Calculated properties

compound & space group & system & theory & remark & result & experimental value \\
\hline
rhombohedral MnF$_{3}$ & R$\bar{3}$, No. 148 & - & r2SCAN+U & - & highest magnetic moment on any atom 3.94 μ_B; μ_0M_s 0.87 T; energy gain of the FM state over the most stable alternative spin configuration 64 meV per magnetic atom & MnF3 (monoclinic, C2/c): ordered moment 4 μB (for Mn, neutron diffraction) \\
RbSr(CO3)F & P-6m2 & wavelength: 1064 & crystal optics for second-harmonic generation (PBE's bands, shifted to HSE06's gap) & - & 1064 nm birefringence 0.094; min. phase-matched λ$_{2ω}$ 216 nm & - \\
monoclinic Sc$_{4}$AgC$_{2}$I & P2/m, No. 10 & - & r2SCAN+rVV10 & - & highest magnetic moment on any atom 0.08 μ_B; μ_0M_s 0.07 T; Fermi-level spin polarization magnitude 3 %; energy gain of the FM state over the most stable alternative spin configuration 6 meV per magnetic atom & - \\
rhombohedral Sb & R$\bar{3}$m, No. 166 & -2% biaxial strain in the (0001) plane & PBEsol & doubtful & directionally averaged bare plasma frequency 2.893 eV; free-carrier plasma energy in the ab plane 2.896 eV; orientation-averaged ρλ product 46.02 10⁻¹⁶ Ω m²; ρλ perpendicular to the c-axis 49.38 10⁻¹⁶ Ω m² & - \\
tetragonal Sr$_{2}$PtH$_{4}$ & I4/mmm, No. 139 & temperature: 600, bands: hse06, carriers: electrons, doping: 20 & phonons at Γ and the response to a field (r2SCAN) & - & DC dielectric constant specified in the AMSET settings 14.4; effective phonon energy for polar optical scattering 28 meV & - \\
GaBP2 & P-4m2 & - & PET-OMat-S (machine-learned potential) & - & second-order elastic constant C$_{44}$ 92.28 GPa; Poisson's ratio from the Hill-averaged bulk and shear moduli 0.221; theoretical Vickers hardness (H$_{v}$, empirical model) 11.43 GPa; longitudinal sound speed in the polycrystalline material 7.537 km s⁻¹; polycrystalline transverse sound velocity 4.513 km s⁻¹; elastic-constant Debye temperature T$_{D}$ 591.0 K & - \\
Sn2GeSi & P-4m2 & +2.4% biaxial strain in the (001) plane & LDA & - & V/N 27.3 Å^3/atom & - \\
cubic TlH$_{3}$ & Pm$\bar{3}$m, No. 221 & - & PBEsol & - & calculated density 5.822 g/cm^3; ⟨d$_{NN}$⟩ 1.948 Å; length of lattice vector a 3.896 Å; average distance from the Tl site to its 6 nearest neighbors 1.948 Å & - \\
BeZnS2 & P-4m2 & - & PBEsol & - & V/N 16.6 Å^3/atom & - \\
LaMgSnH & P4/nmm & - & r2SCAN & - & calculated density 5.49 g/cm^3; cohesive energy 3.54 eV/atom; N(E$_{F}$) 0.041 per eV per atom & - \\
hexagonal diamond Si & P6$_{3}$/mmc, No. 194 & +2% biaxial strain in the (0001) plane & SCAN & - & energy difference ΔE with respect to the unstrained lattice 11.94 meV/atom; ⟨σ$_{∥}$⟩ (tension positive) 4.706 GPa & - \\
rhombohedral NaScS$_{2}$ & R$\bar{3}$m, No. 166 & - & HSE06 & - & calculated E$_{g}$ (direct) 3.68 eV & - \\
trigonal FeNbI$_{6}$ & P$\bar{3}$1m, No. 162 & j: 0.3, double counting: following, kelvin: 600 & PBEsol+DMFT at 600 K with J = 0.3 eV, paramagnetic & - & DMFT bandgap E$_{g}$ in the PM phase 0.4 eV; largest persistent on-site moment along one axis in the paramagnetic DMFT solution 2.7 μ_B; largest instantaneous local magnetic moment along one axis from DMFT 2.76 μ_B & - \\
triclinic CaMo$_{2}$O$_{7}$ & P$\bar{1}$, No. 2 & - & r2SCAN & - & V/N 12.9 Å^3/atom & - \\
tetragonal HfTaC$_{2}$ & P4/nmm, No. 129 & - & PET-OMAD-S (machine-learned potential) & - & G$_{VRH}$ 169.0 GPa; modulus of elasticity (Hill average) 418.7 GPa; second-order elastic constant C$_{11}$ 483.0 GPa; second-order elastic constant C$_{12}$ 221.8 GPa; second-order elastic constant C$_{13}$ 94.94 GPa; second-order elastic constant C$_{33}$ 613.4 GPa & HfTaC2 (alloy, Fm-3m): Young's modulus 523.8 GPa \\
orthorhombic ordered PtGa$_{0.5}$Al$_{1.5}$ & Immm, No. 71 & - & r2SCAN+rVV10 & - & calculated density 8.75 g/cm^3; energy above the convex hull of competing phases 76 meV/atom; cohesive energy 5.22 eV/atom; N(E$_{F}$) 0.31 per eV per atom & - \\
hexagonal MoRuB & P$\bar{6}$2m, No. 189 & - & r2SCAN & - & highest magnetic moment on any atom 0.20 μ_B; μ_0M_s 0.13 T; Fermi-level spin polarization magnitude 5 %; energy gain of the FM state over the most stable alternative spin configuration 1 meV per magnetic atom & - \\
hexagonal LuAuGe & P6$_{3}$mc, No. 186 & at 8 GPa & MACE-MPA-0 (machine-learned potential) & - & V/N 18.7 Å^3/atom & LuAuGe (P63mc) at ambient pressure: volume 19.68 Å³/atom (diffraction) \\
K2NaNbO2(O2)2 & P21 & - & r2SCAN & - & V/N 15.6 Å^3/atom & - \\
rock-salt MgS & Fm$\bar{3}$m, No. 225 & at 10 GPa & HSE06@PBE & - & calculated electronic band gap 4.13 eV & - \\
double perovskite barium manganese tungstate & - & species: CO2 & r2SCAN+U & - & −ΔE$_{rxn}$ for CO$_{2}$ uptake 1.40 eV per molecule; first-step gravimetric CO$_{2}$ capacity 7.2 % & - \\
rock-salt KBr & - & at 1.5 GPa & PBE & - & G$_{VRH}$ 8.88 GPa; modulus of elasticity (Hill average) 23.27 GPa; second-order elastic constant C$_{11}$ 47.62 GPa; second-order elastic constant C$_{12}$ 6.78 GPa; second-order elastic constant C$_{44}$ 4.69 GPa & KBr (NaCl structure, Fm-3m) at ambient pressure: C44 5.1 GPa (298 K, adiabatic); KBr (NaCl type, Fm-3m) at ambient pressure: C11 34.5 GPa (single crystal, 298 K), C12 5.8 GPa (single crystal, 298 K, adiabatic); KBr (cubic, Fm-3m) at ambient pressure: Young's modulus 26.9 GPa (single crystal); KBr (rock salt, Fm-3m) at ambient pressure: shear modulus 7.86 GPa (300 K, Hill average of single-crystal constants, ultrasonic pulse) \\
NaCu3Ru4O12 & Im-3 & - & r2SCAN & - & calculated density 6.69 g/cm^3; energy above the convex hull of competing phases -6 meV/atom; cohesive energy 4.73 eV/atom; N(E$_{F}$) 0.25 per eV per atom & - \\
crystal of SnS grown at anion share 1 and a temperature of 340 °C, with sodium doping of 10^18.68 per cm³ & - & - & HSE (33% exact exchange) defect energies in mass action & in holes, at the solubility limit & doping limit in cm⁻³ (log10) 19.20 & - \\
cubic Rb$_{2}$NaInF$_{6}$ & Fm$\bar{3}$m, No. 225 & - & r2SCAN & - & V/N 16.2 Å^3/atom & - \\
rhombohedral CoMn$_{2}$WO$_{6}$ & R3, No. 146 & - & r2SCAN+U & - & calculated E$_{g}$ (direct) 2.19 eV & - \\
TiWIrAl & F-43m & - & PBEsol & - & elastic-constant Debye temperature T$_{D}$ 351.1 K & - \\
SbSeOF7 & Cm & - & r2SCAN & - & calculated density 3.66 g/cm^3; energy above the convex hull of competing phases -35 meV/atom; cohesive energy 3.47 eV/atom & - \\
Pb2MnO2(AsO4) & P21/m & - & r2SCAN+rVV10 & - & magnetization M 0.00 μB per atom & - \\
orthorhombic Ta$_{2}$Cr$_{3}$CN$_{4}$ & Amm2, No. 38 & - & PET-OMat-S (machine-learned potential) & - & minimum optical phonon frequency ω$_{min}$ at the Γ point (imaginary modes negative) 103.6 cm-1 & - \\
fcc Pd & - & at 5 GPa & PBEsol & - & length of lattice vector a 3.845 Å; calculated density 12.43 g/cm^3; ⟨d$_{NN}$⟩ 2.719 Å; shortest Pd–neighbor distance in the first coordination shell 2.719 Å; maximum first-shell Pd–neighbour separation r$_{max}$ 2.719 Å; volumetric change -2.273 % & Pd (fcc, Fm-3m) at ambient pressure: a = 3.89 Å (298 K), density 11.99 g/cm³ (293.15 K) \\
CrTiF7 & Imma & - & r2SCAN+U & - & highest magnetic moment on any atom 2.40 μ_B; μ_0M_s 0.00 T; energy gain of the FM state over the most stable alternative spin configuration -3.9 meV per magnetic atom & - \\